First-principles data

We ran r²SCAN on tetragonal Ga2ZnSiN4 (#121) and found that its theoretical energy band gap is 2.98 eV. When monoclinic WHg2O4 (#15) is calculated with r²SCAN, the theoretical energy band gap is 2.18 eV. When monoclinic Ti3Br7Cl (#8) is calculated with r2SCAN+U+rVV10, the theoretical energy band gap is 0.60 eV. Experimentally, GaTe (C2/m) has a band gap of 1.69 eV (298 K). We ran HSE06+D3 on monoclinic GaTe and found that its theoretical energy band gap is 1.52 eV. We ran HSE06 on trigonal InMgIO6 (#163) and found that its theoretical energy band gap is 3.73 eV. We ran HSE06 on Ca3BN3 (P4/mmm) and found that its theoretical energy band gap is 1.42 eV. We ran HSE06+D3 on BaSiAs2 (I-42d) and found that its theoretical energy band gap is 0.88 eV. We ran HSE06 on monoclinic Zn3LiCsO4 (#8) and found that its theoretical energy band gap is 3.55 eV. When orthorhombic Sn8Au2NiCo (#69) is calculated with PBEsol, the theoretical energy band gap is 0.00 eV. We ran HSE06 on Na2In2Te3S (C2) and found that its theoretical energy band gap is 2.24 eV. When tetragonal Ga2NiCuCa (#119) is calculated with AM05, the theoretical energy band gap is 0.00 eV. Measurements on WCu2S4 (I-42m) find an optical gap of 2.1 eV (roughly, at an unstated temperature, by diffuse reflectance, on a powder). When I-WCu2S4 (#121) is calculated with r2SCANh, the theoretical energy band gap is 2.37 eV. When monoclinic PbCdSbAs (#9) is calculated with HSE06, the theoretical energy band gap is 0.00 eV. When monoclinic AlMn2V6 (#12) is calculated with r²SCAN, the theoretical energy band gap is 0.00 eV. In the lab, SrCl2 (Fm-3m) shows a band gap of 7.5 eV (Cl K and L2). We ran GLLB-SC on fluorite-type SrCl2 (#225) and found that its theoretical energy band gap is 9.33 eV. We ran HSE06 on orthorhombic Bi3B5O12 (#62) and found that its theoretical energy band gap is 4.70 eV.